Simulation summary

2H-AgInO2 [P63/mmc]
functional: GW (G0W0@r2SCAN)
calculated least direct gap: 2.70 eV
quasiparticle weight at valence top: 0.75
quasiparticle weight at conduction bottom: 0.81
calculated least direct gap with spin-orbit coupling: 2.67 eV
measured: AgInO2 (3-layer polytype, R-3m): smallest direct gap 3.0 eV (powder, diffuse reflectance)

C₁₂H₁₈Cl₄N₄Zn [P1̄]
functional: r2SCAN+rVV10
calculated least direct gap: 3.28 eV

GdBi₂O₄F [P4/mmm]
functional: HSE06
calculated least direct gap: 2.47 eV
calculated band gap with spin-orbit coupling: 2.13 eV

Na₁₁BiSn₄O₁₆ [P2]
functional: HSE06
calculated least direct gap: 1.80 eV
calculated band gap with spin-orbit coupling: 1.73 eV